Computed values

Crystal, Symmetry, Case, Method, Result, measured
Na₂Mg₂US₆, "C2/m, monoclinic", -, DFT (r2SCAN), electron density-of-states effective mass 34 m_0; Nc at 300 K 4.9e+21 per cm³; E_CB2 − E_CB1 0.27 eV; hole effective mass mh* 1.3 m_0; hole DOS effective mass 2.0 m_0; valence-band effective DOS at 300 K 7.3e+19 per cm³, -
Cs₃LaTe₂O₉, "P6₃/mmc, hexagonal", -, DFT (r2SCAN), distance to the convex hull 0.0 meV per atom; cohesive energy Ec 4.33 eV/atom; mass per unit volume 5.98 g/cm³; E_form (SOC) -1.911 eV/atom, -
Zr2CoNi, P21/m, +1% biaxial strain in the (001) plane, HISS, calculated E_gap 0.00 eV, -
diamond (C), -, "Co at an interstitial site, at the allowed chemical potentials that minimize its formation energy", r²SCAN with HSE06 band edges, defect formation energy at mid-gap 15.62 eV, -
ZrZnAl₂, "P4/mmm, tetragonal", -, PET-OMat-S (machine-learned potential), lowest ω_opt(Γ) (< 0 if imaginary) 135.2 cm-1, -
AgInTe₂ (001) (I4̄2d) on a SiS₂ (010) (Ibam) substrate, -, -, r²SCAN+rVV10 with HSE06 band edges, valence band offset Ev(AgInTe₂) − Ev(SiS₂) 1.15 eV; conduction band offset Ec(AgInTe₂) − Ec(SiS₂) -1.93 eV, -
GdDyCu₂O₂Se₂, "P4mm, tetragonal", -, DFT (r2SCAN), volume 16.5 Å3/atom, -
ErFeO3, Pnma, -, revPBE+D3, E_form -2.43 eV/atom, "formation enthalpy -1400 kJ/mol (298.15 K, solid-state electrochemical cells and DSC)"